Calculated properties

We ran r2SCAN+U on ZnCoO₃ (C2/c) and found that its isochoric heat capacity (50 K) is 11.0 J/(mol K), its isochoric heat capacity (100 K) is 32.0 J/(mol K), its isochoric heat capacity (200 K) is 68.0 J/(mol K), its isochoric heat capacity (298 K) is 90.0 J/(mol K), its isochoric heat capacity (600 K) is 114.0 J/(mol K) and its isochoric heat capacity (1000 K) is 120.5 J/(mol K).

We ran r2SCAN, harmonic on NaBa₂N (R3m) and found that its ratio of the lowest phonon gap's upper edge to its lower (1 if there is no gap) by r2SCAN is 1.22, its zero-point energy by r2SCAN is 21.8 meV per atom and its vibrational entropy at 298 K by r2SCAN is 178.8 J/(mol K).

When Hf₂NiSn (P2₁/m) is calculated with r2SCAN, the energy above hull is 140 meV/atom, the cohesive energy is 5.56 eV/atom, the states at Fermi level is 0.61 per eV per atom, the unenhanced Sommerfeld coefficient is 5.76 mJ/(mol K²), the density is 11.41 g/cm³ and the formation energy with spin-orbit coupling is -0.405 eV/atom.

When Ag₂TeO₅ (Cc) is calculated with r2SCAN, the vibrational entropy (50 K) is 22.4 J/(mol K), the vibrational entropy (100 K) is 60.8 J/(mol K), the vibrational entropy (200 K) is 130.4 J/(mol K), the vibrational entropy (298 K) is 187.2 J/(mol K), the vibrational entropy (600 K) is 308.0 J/(mol K) and the vibrational entropy (1000 K) is 405.6 J/(mol K).

We ran r2SCAN on Mg2SiO4 (Fddd) and found that its vibrational entropy (50 K) is 4.2 J/(mol K), its vibrational entropy (100 K) is 21.7 J/(mol K), its vibrational entropy (200 K) is 67.2 J/(mol K), its vibrational entropy (298 K) is 109.2 J/(mol K), its vibrational entropy (600 K) is 206.5 J/(mol K) and its vibrational entropy (1000 K) is 289.1 J/(mol K). In the lab, Mg2SiO4 (forsterite, Pnma) shows a standard entropy of 95.2 J/(mol K) (298 K, calorimetry).

We ran r2SCAN+rVV10 on RbSeH (P2₁/m) and found that its isochoric heat capacity (50 K) is 36.0 J/(mol K), its isochoric heat capacity (100 K) is 49.2 J/(mol K), its isochoric heat capacity (200 K) is 59.4 J/(mol K), its isochoric heat capacity (298 K) is 63.0 J/(mol K), its isochoric heat capacity (600 K) is 66.6 J/(mol K) and its isochoric heat capacity (1000 K) is 69.6 J/(mol K). Measurements on RbSeH (α) find a heat capacity of 16.4 cal/(mol K) (298 to 420 K, constant Cp from heat content over range).

When CaMg₃Ge₂ (C2/m) is calculated with r2SCAN, the energy above hull is 101 meV/atom, the cohesive energy is 2.90 eV/atom, the states at Fermi level is 0.28 per eV per atom, the unenhanced Sommerfeld coefficient is 4.02 mJ/(mol K²) and the density is 3.22 g/cm³.

When the (110) surface of Ti₂NbZn₃ (P4/mmm) (7.9 Å thick layer) is calculated with PBEsol+DMFT (remark: doubtful: the k-mesh, or the interpolation on it, may be too coarse), the electronic heat capacity coefficient γ is 20.424 mJ/(mol K²).

We ran r2SCAN on Y7Zn2Te2 (Imm2) and found that its energy above hull is 0.0 meV/atom, its cohesive energy is 4.03 eV/atom, its states at Fermi level is 0.68 per eV per atom, its unenhanced Sommerfeld coefficient is 17.7 mJ/(mol K²), its density is 5.43 g/cm³ and its formation energy with spin-orbit coupling is -0.727 eV/atom.

We ran r2SCAN on monoclinic Ga₂S₃ (Cc) and found that its lowest optical phonon at the zone centre (negative if imaginary) is 76.95 cm⁻¹, its mean linear thermal expansion coefficient at 300 K is 9.070 10⁻⁶/K, its mean Grüneisen parameter at 300 K is 0.601, its heat capacity at constant pressure at 300 K is 111.05 J/(mol K) and its entropy at 298.15 K is 139.75 J/(mol K). Experiment gives it a heat capacity of 25 cal/(mol K) (298 K) and a standard entropy of 142.8 J/(mol K) (monoclinic ordered metal-deficient zinc blende, powder, 298 K, integration of measured heat capacity).

We ran r2SCAN on La₄IrIn (C2/c) and found that its energy above hull is 64 meV/atom, its cohesive energy is 4.75 eV/atom, its states at Fermi level is 0.74 per eV per atom, its unenhanced Sommerfeld coefficient is 10.50 mJ/(mol K²), its density is 7.56 g/cm³ and its formation energy with spin-orbit coupling is -0.542 eV/atom.

When ScNi₄Zn (F4̄3m) is calculated with PBEsol+DMFT, the electronic heat capacity coefficient γ is 12.108 mJ/(mol K²).